Calculated properties

La2 O2 Se1 (P-3m1) by r2SCAN => volume 20.8 Å³ per atom [experiment: volume = 20.44 Å³/atom (diffraction)]
As2 Au1 Cd4 Cs1 (R-3m) by r2SCAN => volume 28.3 Å³ per atom
Os2 Sc7 Te2 (Imm2) by r2SCAN => volume 22.1 Å³ per atom
MgCdAs (F-43m) by PBEsol => volume 23.3 Å³ per atom